| Compound | Symmetry | Case | Functional | Volume [Å³/atom] | observed |
|---|---|---|---|---|---|
| ScTa₃O₆ | P6₃22 | - | r²SCAN | 11.8 | - |
| SrGdCrO4 | C2/m | - | r²SCAN+U | 12.8 | - |
| TiRh₄Al₃ | I4/mmm | - | r²SCAN | 13.6 | - |
| Sc₂InH₂ | I4/mmm | - | r²SCAN | 14.1 | - |
| delafossite CuGaO₂ | R3̄m | - | BLYP | 12.0 | volume = 11.32 Å³/atom (diffraction) |
| HgF₂ | Fm3̄m | -1.6% uniaxial strain along [111] | MACE-MPA-0 (machine-learned potential) | 15.2 | unstrained HgF2 (Fm-3m): volume = 14.17 Å³/atom (diffraction) |
| Ag₃Cu₄F₁₂ | I4mm | - | r²SCAN | 12.5 | - |
| CdTe | - | - | GGA-PBEsol | 34.2 | volume = 34.01 Å³/atom (diffraction) |
| Pt₂Al₃ | P3̄m1 | -1.5% biaxial strain in the (0001) plane | MACE-MPA-0 (machine-learned potential) | 15.9 | - |
| AgMo | P4/nmm | - | MS2 | 16.3 | - |
| ordered AlP₀.₇₅As₀.₂₅ | P4̄m2 | - | PET-OMAD-S (machine-learned potential) | 21.0 | - |
| FeIrGe | F4̄3m | - | r²SCAN | 16.1 | - |
| zinc-blende BeSe | - | - | PET-MAD-S 1.6+D3(BJ) (machine-learned potential) | 16.9 | - |
| Li₂PdTe | Fm3̄m | - | r²SCAN | 16.5 | - |
| SnTa2O6 | C2/c | - | r²SCAN | 13.0 | SnTa2O6 (Cc): volume = 12.85 Å³/atom (diffraction) |
| CaCu5-type SrCu5 | P6/mmm | - | r²SCAN | 15.8 | volume = 16.21 Å³/atom (diffraction) |
| Si₂N₂O | Cmc2₁ | - | GGA-PBEsol | 12.0 | volume = 11.81 Å³/atom (diffraction) |
| CsCl-type CsI | Pm3̄m | - | AM05 | 48.2 | volume = 47.62 Å³/atom (diffraction) |
| rhombohedral AlF₃ | - | at 5 GPa | PET-MAD-S 1.6+D3(BJ) (machine-learned potential) | 9.5 | AlF3 (R-3c) at ambient pressure: volume = 10.90 Å³/atom (diffraction) |
| Sc₂InN₃ | I4/mmm | -0.75% biaxial strain in the (001) plane | r²SCAN+rVV10 | 11.7 | - |
| Hf₂Ru₃RhSi₂ | Pn3̄m | - | GGA-PBE | 14.9 | - |
| wurtzite BN | - | -2.4% biaxial strain in the (10-10) plane | GGA-PBEsol | 5.6 | unstrained BN (F-43m): volume = 5.91 Å³/atom (diffraction) |
| hexagonal Li3P | P63/mmc | +0.5% biaxial strain in the (11-20) plane | GGA-PBE | 14.8 | unstrained Li3P (P63/mmc): volume = 14.63 Å³/atom (167 K, diffraction) |
| CuIn | C2/m | - | r²SCAN | 17.3 | - |
| KYS2 | R-3m | at 6 GPa | r²SCAN | 23.4 | KYS2 (R-3m) at ambient pressure: volume = 25.54 Å³/atom (293 K, diffraction) |
| TlPb₂Nb₃O₁₀ | P3m1 | - | r²SCAN | 14.3 | - |
| KLi₂Br₃ | P4̄m2 | - | r²SCAN+rVV10 | 26.4 | - |
| cubic TiH₂ | - | - | LDA | 6.8 | volume = 7.25 Å³/atom (diffraction) |
| B₄PN₃ | P4̄3m | - | GGA-PBE | 7.4 | - |
| VF₃ | I4/mcm | - | r²SCAN+U | 13.8 | VF3 (R-3c): volume = 12.95 Å³/atom (diffraction) |
| PaPtP | P6̄m2 | - | GGA-PBEsol | 18.4 | - |
| PdSiGe | I4̄m2 | - | PET-OMat-S (machine-learned potential) | 17.7 | - |